triiron nitride (C2221, No. 20); r²SCAN; log moment slope with log volume: 0.81; hydrostatic bulk modulus: 168 GPa; vs experiment: Fe3N (P6322): bulk modulus = 154 GPa (powder, synchrotron X-ray diffraction in a diamond anvil cell)
Ga6Ni2Co (P-3m1, No. 164); r²SCAN; log moment slope with log volume: 14.2; hydrostatic bulk modulus: 122 GPa
CoLa2Si3 (Fmmm, No. 69); r²SCAN; log moment slope with log volume: 1.92; hydrostatic bulk modulus: 88.2 GPa
FeV2Ge (Ama2, No. 40); r²SCAN; log moment slope with log volume: 2.57; hydrostatic bulk modulus: 171 GPa
CoMnB3 (Cmcm, No. 63); r²SCAN; log moment slope with log volume: 1.63; hydrostatic bulk modulus: 242 GPa
TaCrTe4 (C2/m, No. 12); r2SCAN+rVV10; log moment slope with log volume: 0.27; hydrostatic bulk modulus: 26.5 GPa
RuCoTaSc (P4mm, No. 99); r²SCAN; log moment slope with log volume: 1.77; hydrostatic bulk modulus: 164 GPa
TaYGe (P4/nmm, No. 129); r²SCAN; log moment slope with log volume: -0.28; hydrostatic bulk modulus: 111 GPa
Ru15Sr16O48 (P-1, No. 2); r²SCAN; log moment slope with log volume: 0.20; hydrostatic bulk modulus: 169 GPa
IrCuCa2O6 (P-1, No. 2); r²SCAN; log moment slope with log volume: 0.19; hydrostatic bulk modulus: 110 GPa
Au4Sc4La5 (I4/m, No. 87); r²SCAN; log moment slope with log volume: 3.92; hydrostatic bulk modulus: 51.5 GPa
V4ZnGeN2 (P-6m2); r²SCAN; log moment slope with log volume: 6.32; hydrostatic bulk modulus: 134 GPa
ZrNbFe (Amm2); r²SCAN; log moment slope with log volume: 1.96; hydrostatic bulk modulus: 131 GPa
Fe4CaSr3O12 (Amm2, No. 38); r2SCAN+U; log moment slope with log volume: 0.25
AlNiTi2 (I4/mmm, No. 139); r²SCAN; log moment slope with log volume: 1.67; hydrostatic bulk modulus: 135 GPa
Ga3Co2 (P-3m1, No. 164); r²SCAN; log moment slope with log volume: 5.57; hydrostatic bulk modulus: 139 GPa